Computed values

According to DFT-HSE06, HfZrGe2O8 [I-4m2] ((100) plane strained biaxially by +0.8%) has a computed band gap of 6.18 eV.
According to DFT-HSE06, Rb2Al2O(OH)6 [Aea2] has a computed band gap of 6.30 eV.
According to DFT-r2SCAN, Hf2ON2 [C2] has a computed band gap of 2.79 eV.
According to PBEsol+D3(BJ), Ca6SeTe5 [C2/m] has a computed band gap of 1.48 eV.
At the DFT-HSE06 level, K2UTcO6 [Fm-3m] shows a computed band gap of 1.85 eV.
At the DFT-HSE06 level, the (10-10) surface of Mg3RhPt2In3 [P-62m] (13.3 Å thick film) shows a computed band gap of 0.00 eV.
At the DFT-r2SCAN level, Mg15V [P-6m2] shows a computed band gap of 0.00 eV.
At the G0W0 with spin-orbit coupling level, Ba6Pb2Ti3SnO18 [Cm] shows a computed band gap of 2.05 eV.
At the DFT-HSE06 level, SbB3O6 [C2] shows a computed band gap of 5.32 eV.
At the DFT-HSE06 level, YSn2Bi [P4/mmm] shows a computed band gap of 0.00 eV.
According to DFT-r2SCAN, Co5Ni2 [C2/m] has a computed band gap of 0.00 eV.
At the DFT-HSE06 level, the (001) surface of Y2SnTe4 [C2/m] (6.8 Å thick film) shows a computed band gap of 0.00 eV.
Experimentally, Ba2CoWO6 (Fm-3m) has an optical gap of 2.6 eV (single crystal, surface photovoltage at room temperature). At the PBE0 level, double perovskite Ba2CoWO6 shows a computed band gap of 3.79 eV.
At the GW (G0W0 from r²SCAN) level, SbInF6 [R-3] (on the lattice of SbRhF6) shows a computed band gap of 5.53 eV.
According to DFT-HSE06, La6PtSe5 [C2/m] has a computed band gap of 0.00 eV.
At the HISS level, Na2LiAu3C6 [R32] shows a computed band gap of 3.11 eV.